We ran r²SCAN with HSE06 band edges on WSi2 on Ga2AsP(110) (remark: this method failed a lab check: a barrier's change between two contacts on one III–V crystal; this method failed a lab check: a barrier's change between two nitrides or other such compounds on Si or Ge) and found that its Ec − EF at the interface is 1.07 eV and its EF − Ev at the interface is 0.74 eV.
When MgHf2Al3 [P63/mmc] is calculated with r2SCAN, the unscreened Drude plasma energy is 3.04 eV, the lowest plasmon excitation energy is 15.46 eV, the solar absorptivity of the opaque material is 43 %, the luminous transmittance of a 10 nm thick film is 17 %, the spectral extent of optical hyperbolicity is 0.00 eV and the mean ε2 over 800–2500 nm (interband only, no Drude term) is 34.
When Ta2Co [I4/mcm] is calculated with PBEsol with spin–orbit coupling, the electron–phonon coupling constant λ is 0.48, the proportion of the total e-ph coupling strength λ carried by the three lowest-lying branches is 29 %, the superconducting critical temperature Tc is 0.89 K, the Tc^aniso is 1.0 K, the McMillan Tc is 1.0 K and the superconducting transition temperature from the Allen–Dynes formula is 1.0 K. When Ta2Co (I4/mcm) is measured, the superconducting temperature is 0.82 K (C16).
When ZrW2N4 [Cc] is calculated with HSE06, the computed energy gap is 1.3 eV.
When the La_Hf–Si_Hf complex in ferroelectric orthorhombic hafnia is calculated with PBE0, the (0/-) CTL above the VBM is 1.49 eV.
When Sc4Bi4Te3Se [I4mm] is calculated with PBEsol, the cell volume per atom is 26 Å^3/atom.
When the (110) surface of Rb2OsF6 [Fm-3m] (12.2 Å film) is calculated with HSE06, the surface ionization potential (IP) is 5.7 eV.
We ran r2SCAN on BaAl3Ge [I4mm] and found that its orbital-resolved DOS at EF for Ba 5d (eV⁻¹ per Ba atom) is 0.60, its orbital-resolved DOS at EF for Al 3p (eV⁻¹ per Al atom) is 0.24, its orbital-resolved DOS at EF for Ge 4s (eV⁻¹ per Ge atom) is 0.15 and its orbital-resolved DOS at EF for Ge 4p (eV⁻¹ per Ge atom) is 0.24.
We ran r2SCAN on Mg2Zn3Sn [P63/mmc] and found that its spectral extent of optical hyperbolicity is 0.00 eV and its mean ε2 over 800–2500 nm (interband only, no Drude term) is 39.
When V5GaB2 [I4/mcm] is calculated with r2SCAN, the interband contribution to ε2 at 3 eV is 19 and the interband contribution to ε2 at 5 eV is 10.
We ran r2SCAN on Li2MgBr4 [Cmmm] and found that its average phonon frequency of the Li atoms is 204 cm^-1, its average phonon frequency of the Mg atoms is 220 cm^-1 and its average phonon frequency of the Br atoms is 99 cm^-1.
We ran r2SCAN on YTiPd6 [P4/mmm] and found that its rigidity modulus is 72.8 GPa, its Young's modulus is 190 GPa, its Poisson's ratio ν is 0.30, its ρ is 10.1 g/cm³, its inverse volume compressibility is 162 GPa and its universal elastic anisotropy (AU) is 0.29.
When the Mg2La8In(110) surface [C2/m] (film thickness 10.4 Å) is calculated with HSE06 (remark: doubtful: it includes the strain energy of another functional's geometry), the surface energy γ is 0.9 J/m².
When Mn2VAl [P4/mmm] is calculated with r2SCAN, the incompressibility is 108 GPa.
When ScRhZnGa [F-43m] is calculated with r2SCAN, the intensity reflection coefficient at 450 nm is 38 %, the intensity reflection coefficient at 550 nm is 55 %, the intensity reflection coefficient at 633 nm is 47 % and the intensity reflection coefficient at 650 nm is 46 %.
When BaSrIn2Sn2 [P63/mmc] is calculated with r2SCAN, the EFG Vzz (Sn) is -10.0 ×10²¹ V/m² and the quadrupole asymmetry parameter for tin is 0.00.
We ran r²SCAN+rVV10 on a Ru(0001) coating on MoC(10−11) and found that its interfacial cleavage energy is 4.61 J/m², its work of adhesion (limited to the metal's work of cohesion) is 4.61 J/m², its Young–Dupré contact angle is 65 ° and its separation between the metal and substrate slabs is 2.08 angstrom.
When PbB2HfSe6 [R-3] is calculated with HSE06, the formation energy is -0.5 eV/atom.
We ran r2SCAN on neutral v_S in zinc blende magnesium sulfide (S-rich) and found that its unrelaxed defect formation energy is 5.06 eV and its change in net magnetic moment is 0.0 Bohr magnetons.
When ScNiGe3 [Cmmm] is calculated with r2SCAN, the 3d-projected electron count per Sc site in the occupied bands is 1.9, the occupied Sc 3d band centre relative to EF is -2.16 eV, the 3d-projected electron count per Ni site in the occupied bands is 8.9, the occupied Ni 3d band centre relative to EF is -2.84 eV, the 4s-projected electron count per Ge site in the occupied bands is 1.4 and the occupied Ge 4s band centre relative to EF is -9.38 eV.
When the LiCa6Ni5N6(110) surface [P2/m] is calculated with PBEsol, the surface energy γ is 1.4 J/m².
We ran r2SCAN on SrCu2Al [R3m] and found that its 3d-projected electron count per Cu site in the occupied bands is 9.8, its occupied Cu 3d band centre relative to EF is -3.17 eV, its 3p-projected electron count per Al site in the occupied bands is 3.1 and its occupied Al 3p band centre relative to EF is -2.30 eV.
When orthorhombic distrontium germanide [Pnma] is calculated with HSE06, the computed minimum vertical gap between the valence and conduction bands is 0.81 eV and the computed energy gap including spin-orbit interaction is 0.81 eV.
We ran SevenNet-l3i5 (machine-learned potential) on LaPtZn [P63/mmc] (remark: doubtful: it relaxed to a cell whose proportions differ from the given one's by over 8%) and found that its isotropic shear modulus μ (Hill approximation) is 12.03 GPa, its Hill-averaged Young's modulus is 34.49 GPa, its elastic stiffness c11 is 139.4 GPa, its elastic stiffness c12 is 127.7 GPa, its elastic stiffness c13 is 61.97 GPa and its elastic stiffness c33 is 79.91 GPa.
We ran r²SCAN+rVV10 on a two-dimensional structure of NbW2S3Te3 [Cm] (2-layer stack) and found that its cleaving energy is 0.4 J/m².
When a two-dimensional structure of SnZrO3 [R-3] (1 ML) is calculated with rVV10, the cleaving energy is 0.3 J/m².
When rock salt indium nitride is calculated with r2SCAN, the κ_lat along the a axis at 300 K from the phonon Boltzmann equation in r2SCAN is 14.48 W/(m K), the κ_lat,b (300 K, BTE, r2SCAN) is 14.48 W/(m K), the lattice thermal conductivity κL in the c direction at 300 K from the phonon BTE with the r2SCAN functional is 14.48 W/(m K), the thermal-conductivity-weighted median phonon mean free path at 300 K from r2SCAN BTE calculations is 55.8 nm, the isotope-pure κph at T = 300 K, averaged over directions (BTE, r2SCAN) is 14.50 W/(m K) and the Γ_4ph/Γ_total of heat-carrying phonons at 300 K (r2SCAN, BTE) is 9.6 %. As measured, InN (P63mc) has a thermal conductivity of 1.2 W/(cm K) and a thermal conductivity of 120 W/(m K) (295 K).
When Hf2ZrMn [Cmcm] is calculated with r2SCAN, the unsigned on-site spin magnetic moment (Mn, w/ SOC) is 3.43 Bohr magnetons.
We ran r²SCAN+rVV10 on Cu2HgSiTe3S [Cm] and found that its computed energy gap is 0.2 eV.
When FeAl4 [C2/c] is calculated with r2SCAN, the product of resistivity and electron mean free path along the least favourable axis is 48.1 ×10⁻¹⁶ Ω m² and the degree of spin polarization of the current is 41 %.
When Eu2(CN2)Br2 [C2/m] is calculated with HSE06, the computed energy gap is 3.1 eV.
We ran HSE06 with spin–orbit coupling on hole transport in MgZrN2 [Pnma] and found that its S (900 K, doping 1e+18 cm⁻³) is 595 μV/K, its S (900 K, doping 1e+19 cm⁻³) is 398 μV/K, its S (900 K, doping 1e+20 cm⁻³) is 212 μV/K and its S (900 K, doping 1e+21 cm⁻³) is 94 μV/K.